When SnPt2SrSb [P21/m] is calculated with r2SCAN, the energy above hull is 16 meV/atom, the cohesive energy is 4.67 eV/atom, the states at Fermi level is 0.40 per eV per atom, the unenhanced Sommerfeld coefficient is 4.70 mJ/(mol K²), the density is 10.32 g/cm³ and the formation energy with spin-orbit coupling is -0.852 eV/atom.

We ran r2SCAN on SnHfSb [P4/nmm] and found that its energy above hull is 33 meV/atom, its cohesive energy is 4.44 eV/atom, its states at Fermi level is 0.39 per eV per atom, its unenhanced Sommerfeld coefficient is 2.79 mJ/(mol K²), its density is 9.84 g/cm³ and its formation energy with spin-orbit coupling is -0.385 eV/atom.

We ran r2SCAN+rVV10 on SrSbAs [Cmm2] and found that its energy above hull is 6 meV/atom, its cohesive energy is 3.48 eV/atom, its states at Fermi level is 0.26 per eV per atom, its unenhanced Sommerfeld coefficient is 1.86 mJ/(mol K²), its density is 5.47 g/cm³ and its formation energy with spin-orbit coupling is -0.881 eV/atom.

We ran r2SCAN on La2PdCuSi2 [P-6m2] and found that its energy above hull is 10 meV/atom, its cohesive energy is 5.02 eV/atom, its states at Fermi level is 0.30 per eV per atom, its unenhanced Sommerfeld coefficient is 4.26 mJ/(mol K²) and its density is 6.32 g/cm³.

We ran r2SCAN on Ga2ZrY2 [P4/mbm] and found that its energy above hull is 90 meV/atom, its cohesive energy is 4.47 eV/atom, its states at Fermi level is 0.55 per eV per atom, its unenhanced Sommerfeld coefficient is 6.50 mJ/(mol K²) and its density is 5.74 g/cm³.

We ran r2SCAN on FeNi2Rh [P4/mmm] and found that its energy above hull is 0.0 meV/atom, its cohesive energy is 4.99 eV/atom, its states at Fermi level is 0.42 per eV per atom, its unenhanced Sommerfeld coefficient is 4.00 mJ/(mol K²) and its density is 9.65 g/cm³.

We ran r2SCAN on AlPtU [P-62m] and found that its energy above hull is 0.0 meV/atom, its cohesive energy is 5.79 eV/atom, its states at Fermi level is 0.57 per eV per atom, its unenhanced Sommerfeld coefficient is 4.05 mJ/(mol K²), its density is 12.8 g/cm³ and its formation energy with spin-orbit coupling is -0.901 eV/atom. When it is measured, the Sommerfeld coefficient is 69 mJ/(mol K²) (from the heat capacity, on a single crystal).

We ran r2SCAN on Cu2Pt3Ni [P4/mmm] and found that its energy above hull is 12 meV/atom, its cohesive energy is 5.07 eV/atom, its states at Fermi level is 0.68 per eV per atom, its unenhanced Sommerfeld coefficient is 9.60 mJ/(mol K²), its density is 15.96 g/cm³ and its formation energy with spin-orbit coupling is -0.140 eV/atom.

When Ga2CuTi3 [Cmmm] is calculated with r2SCAN, the energy above hull is 23 meV/atom, the cohesive energy is 4.35 eV/atom, the states at Fermi level is 0.44 per eV per atom, the unenhanced Sommerfeld coefficient is 6.24 mJ/(mol K²) and the density is 6.31 g/cm³.

We ran r2SCAN on AgRhSr6 [P-31c] and found that its energy above hull is 24 meV/atom, its cohesive energy is 2.55 eV/atom, its states at Fermi level is 0.71 per eV per atom, its unenhanced Sommerfeld coefficient is 13.44 mJ/(mol K²) and its density is 3.45 g/cm³.

We ran r2SCAN on Pt2ZrHfLa2 [Ibam] and found that its energy above hull is 0.0 meV/atom, its cohesive energy is 6.13 eV/atom, its states at Fermi level is 0.78 per eV per atom, its unenhanced Sommerfeld coefficient is 11.04 mJ/(mol K²), its density is 10.11 g/cm³ and its formation energy with spin-orbit coupling is -0.922 eV/atom.

We ran r2SCAN on Sc2BiBa3O9 [P-3m1] and found that its energy above hull is 35 meV/atom, its cohesive energy is 5.60 eV/atom, its states at Fermi level is 0.32 per eV per atom, its unenhanced Sommerfeld coefficient is 11.1 mJ/(mol K²), its density is 6.43 g/cm³ and its formation energy with spin-orbit coupling is -2.768 eV/atom.

When RaRe2O6 [Cmmm] is calculated with r2SCAN, the energy above hull is 40 meV/atom, the cohesive energy is 5.77 eV/atom, the states at Fermi level is 0.32 per eV per atom, the unenhanced Sommerfeld coefficient is 6.84 mJ/(mol K²), the density is 9.10 g/cm³ and the formation energy with spin-orbit coupling is -2.034 eV/atom.

When Ir2NiNb [P4/mmm] is calculated with r2SCAN, the energy above hull is 51 meV/atom, the cohesive energy is 6.84 eV/atom, the states at Fermi level is 0.37 per eV per atom, the unenhanced Sommerfeld coefficient is 3.48 mJ/(mol K²), the density is 15.82 g/cm³ and the formation energy with spin-orbit coupling is -0.507 eV/atom.

When PdScP [P21/m] is calculated with r2SCAN, the energy above hull is 8 meV/atom, the cohesive energy is 5.17 eV/atom, the states at Fermi level is 0.14 per eV per atom, the unenhanced Sommerfeld coefficient is 1.02 mJ/(mol K²) and the density is 6.40 g/cm³.

When RhAs2 [Pnnm] is calculated with r2SCAN, the energy above hull is 44 meV/atom, the cohesive energy is 4.25 eV/atom, the states at Fermi level is 0.29 per eV per atom, the unenhanced Sommerfeld coefficient is 2.04 mJ/(mol K²) and the density is 7.96 g/cm³. As measured, RhAs2 (CoSb2 type, P21/c) has a density of 8.15 g/cm³ (X-ray density, X-ray diffraction).